Computed values

Formula & Space group & System & expt. & Functional & Result \\
\hline
MgGe₂F₆ & P2₁/c & - & - & HSE06 & theoretical direct gap Eg^dir 6.04 eV \\
LiKO & Cmce & - & - & r²SCAN+rVV10 & volume per atom 14 A^3/atom \\
InGaSe2 & R3m & sheet, 3 layers & - & PET-OMat-S+D3(BJ) (machine-learned potential) & cleavage energy Ecl 0.3 J m-2 \\
MoHfSi & P3m1 & - & - & PET-OMAD-S (machine-learned potential) & isotropic shear modulus μ (Hill approximation) 38.24 GPa; Young's modulus (Voigt–Reuss–Hill average) 105.6 GPa; single-crystal elastic constant C11 197.3 GPa; single-crystal elastic constant C12 88.67 GPa; single-crystal elastic constant C13 144.1 GPa; single-crystal elastic constant C33 212.0 GPa \\
Ge₃N₄ & P6₃/mmc & - & - & r²SCAN & total magnetic moment per atom 0.0 μB per atom \\
A15 V3Ir & Pm-3n & - & - & CHGNet 0.3.0 (machine-learned potential) & lowest zone-centre optic mode frequency (negative when imaginary) 14.75 cm^-1 \\
KSbO2 & C2/c & - & - & PBEsol & unit-cell parameter a 7.818 Å; lattice parameter b 8.147 Å; lattice parameter c 5.631 Å; ρ_calc 4.358 g cm⁻³; mean nearest-neighbour distance 2.153 Å; β angle of the conventional unit cell 124.9 degrees \\
Cu₃Mg₂Gd & P4/mmm & - & - & r²SCAN & volume per atom 17 A^3/atom \\
CoBaO₃ & C2/c & double counting: following, kelvin: 600 & - & PBEsol+DMFT at 600 K, paramagnetic & Eg (DMFT, paramagnetic) 0.0 eV; effective mass enhancement from dynamical mean-field theory 4.4; Sommerfeld constant per formula unit calculated within DMFT 75.4 mJ/(mol K²); maximum single-axis long-lived local moment of the paramagnetic phase from DMFT 0.9 Bohr magnetons; maximum root-mean-square z component of the instantaneous local moment in DMFT 1.56 Bohr magnetons \\
Ti₅C₂N₃ & R3̄m & - & - & r²SCAN & ΔEf -1.6 eV atom⁻¹ \\
Rh₂NaP₂ & I4/mmm & element: Rh & - & r²SCAN, with a core hole & average Rh 3d5/2 core-electron binding energy (CEBE) in the core-hole approach 308.10 eV; site-to-site spread in Rh 3d5/2 binding energy (max − min) 0.00 eV \\
alpha-MnSe & - & - & volume 20.66 Å³/atom (diffraction) & r²SCAN+rVV10 & volume per atom 20 A^3/atom \\
SnTl₄Te₃ & I4/mcm & - & - & HSE06 with spin-orbit coupling & ΔE_valley (VBM, HSE06) 0.000 meV \\
WCl₄ & Ccc2 & - & - & r²SCAN+U+rVV10 & largest atom-resolved magnetic moment 1.18 Bohr magnetons; μ_0M_s 0.18 T; energy of the lowest non-ferromagnetic order relative to the ferromagnetic state 1.3 meV per magnetic atom \\
Mg₂NCl & R3̄m & - & - & HSE06 & theoretical direct gap Eg^dir 3.33 eV \\
MnCo2PdN & P4mm & - & - & r²SCAN & largest atom-resolved magnetic moment 2.88 Bohr magnetons; μ_0M_s 0.00 T; abs(P(EF)) 0.0 %; energy of the lowest non-ferromagnetic order relative to the ferromagnetic state -17 meV per magnetic atom \\
Ga₃BAs₄ & P4̄3m & - & - & PBE+D4 & volume per atom 20 A^3/atom \\
RhAl3 & P-6m2 & - & - & LDA & single-crystal elastic constant C33 243.8 GPa; single-crystal elastic constant C44 13.93 GPa; Poisson's ratio νH in the Hill approximation 0.371; isotropic aggregate VP 5.523 km/s; polycrystalline shear wave velocity 2.498 km/s; ΘD (elastic) 341.1 K \\
CoYH₃ & Cmcm & - & - & r²SCAN & ρ_calc 5.37 g cm⁻³; cohesive energy 3.72 eV atom⁻¹ \\
Ni₃PS₄ & C2 & - & - & r²SCAN & total magnetic moment per atom 0.0 μB per atom \\
ZnO & - & (0001) plane strained biaxially by +1% & unstrained ZnO (P63mc): band gap 3.37 eV (powder, 10 K, photoluminescence) & HSE06@PBE & theoretical band gap 2.6 eV \\
MoWTaC₂ & R3m & - & - & PET-OMat-S (machine-learned potential) & isotropic shear modulus μ (Hill approximation) 119.5 GPa; Young's modulus (Voigt–Reuss–Hill average) 313.8 GPa; single-crystal elastic constant C11 452.9 GPa; single-crystal elastic constant C12 163.9 GPa; single-crystal elastic constant C13 211.6 GPa; single-crystal elastic constant C33 439.8 GPa \\
ZrSSe & - & 2D sheet, bilayer, parallel stacking, S over Se & - & PBE+D3(BJ) & binding energy per unit area between the two layers 0.274 J m-2 \\
Al2InGaTeSe3 & Cm & sheet, 4 layers & - & r²SCAN+D3(BJ)-ATM & cleavage energy Ecl 0.2 J m-2 \\
Cd₂AgPd & Fm3̄m & - & - & PBEsol & ΔEf -0.3 eV atom⁻¹ \\
beta-PbF₂ & - & - & a = 5.954 Å (fluorite or antifluorite type), density 7.77 g/cm³ (β, fluorite) & PBEsol & unit-cell parameter a 5.893 Å; ρ_calc 7.959 g cm⁻³; mean nearest-neighbour distance 2.552 Å; average distance from Pb to its 8 nearest neighbors 2.552 Å \\
Lu2Te3 & Fddd & - & - & r²SCAN+rVV10 & ΔEf -1.6 eV atom⁻¹ \\
TlNaO₂ & R3̄m & under 3 GPa pressure & - & PBEsol & effective mass of electrons 0.23 m_0 \\
Cu₂In & P6/mmm & in the unit cell of LaCu₂ & - & PBEsol & mean nearest-neighbour distance 2.680 Å; ⟨dNN⟩ (In site, 12-fold coordination) 3.100 Å \\
Ti₇B₁₀C₂ & P6̄m2 & - & - & PBE & ρ_calc 4.58 g cm⁻³; formation energy with respect to competing phases 4 meV atom⁻¹; cohesive energy 7.08 eV atom⁻¹; DOS at EF 0.12 per eV per atom \\
FeCrScSi₂ & Cmme & double counting: fixed, kelvin: 600 & - & PBEsol+DMFT at 600 K with a fixed double counting, paramagnetic & DMFT spectral gap in the paramagnetic state 0.0 eV; DMFT local moment m_loc on long timescales 1.8 Bohr magnetons; equal-time local moment from DMFT 2.61 Bohr magnetons \\
full-Heusler BiAuSr₂ & - & spin polarization neglected & - & r²SCAN+rVV10 & ΔEf -1.0 eV atom⁻¹ \\